We ran GGA-PBEsol on CsNaMg2As2 in P4mm and found that its V/N is 28 Å3/atom.
When a Si substitutional on O (site 1 of 2) in Ca1 Ni4 O8 in R-3m, #166 (1/16 substitution) is calculated with r²SCAN (remark: doubtful: a label or description may not fit the structure that was computed), the mean distance between the dopant and its 3 nearest neighbours is 1.724 Å and the lattice volume change on a per-atom basis is -2.325 %.
We ran r²SCAN on Ge4 Mg1 Sc4 in Pnma, #62 and found that its ⟨q_Bader⟩(Sc) is 1.49 e, its ⟨q_Bader⟩(Mg) is 1.57 e and its ⟨q_Bader⟩(Ge) is -1.88 e.
When Au1 Co1 K2 O4 in Pm, #6 is calculated with LDA+U, the magnetic moment is 0.0 Bohr magnetons per atom.
When Ru3 Sb2 Ti2 in R3m, #160 is calculated with r²SCAN, the incompressibility is 193 GPa.
When Co1 Ga5 U1 in P4/mmm, #123 is calculated with r²SCAN, the calculated E_g (with SOC) is 0.00 eV. When it is measured, the band gap is 0 eV (a metal, no gap).
When Ge on Al's site next to a vacancy of N in wurtzite AlN in P63mc is calculated with r²SCAN, the (3+/2+) CTL above the VBM is -0.51 eV, the (2+/+) CTL above the VBM is 2.35 eV, the (+/0) CTL above the VBM is 2.89 eV and the (0/2-) CTL above the VBM is 4.10 eV.
We ran r²SCAN on Mn1 Pt12 Ti3 in P4/mmm, #123 and found that its N(E_F) with SOC is 0.51 per eV per atom and its cohesion energy calculated with SO coupling is 5.75 eV/atom.
When TiAl(101) on ZrO2(100) (polar orthorhombic hafnia structure) is calculated with r²SCAN+rVV10 (remark: this method failed a lab check: a work of adhesion's change between two substrates), the work of separation is 2.15 J/m², the interfacial work of adhesion (bounded above by 2γ of the metal) is 2.15 J/m² and the angle of contact is 87.2 °.
When tetragonal Ru2Si3 in P-4c2 is calculated with HSE06 + spin-orbit coupling, the Seebeck coefficient at zero doping and 600 K with 1/τ(E) ∝ DOS(E) is 724 μV/K and the Seebeck coefficient at zero doping and 900 K with 1/τ(E) ∝ DOS(E) is 488 μV/K.
When Ir1 Sr2 in Fm-3m, #225 is calculated with r²SCAN, the volume-normalised absorption cross-section of a small spherical particle in water over 400–700 nm is 19 μm²/μm³ and the volume-normalised absorption cross-section of a small spherical particle in water over 700–1350 nm is 3.7 μm²/μm³.
When H2 O2 Zn2 in Pmn2_1, #31 is calculated with r²SCAN, the G is 18 GPa and the Young's modulus is 49 GPa.
When P-4m2 InGaSb2(100) [zincblende (110)] on P-4m2 CdZnTe2(100) [zincblende (110)] is calculated with r²SCAN+rVV10 (remark: not checked against measurements), the barrier height for holes going from InGaSb2 to CdZnTe2 is 0.68 eV and the barrier height for electrons going from CdZnTe2 to InGaSb2 is -0.58 eV.
We ran M11 on Ga1 N3 Sc2 in I4/mmm, #139 and found that its calculated minimum direct energy gap is 7.005 eV.
We ran r²SCAN+U on tapiolite ferrous tantalate and found that its Curie-Weiss temperature θ_CW is -5.8 K. As measured, it has a Curie-Weiss temperature of -8.3 K (roughly, from the magnetic susceptibility, on a single crystal).
When the (0 0 1) surface of Ga2 Mo1 O6 V1 in C2/c, #15 (3 O termination above Ga, from the bulk band edges) is calculated with r²SCAN+U, the E_vac − E_CBM is 3.6 eV.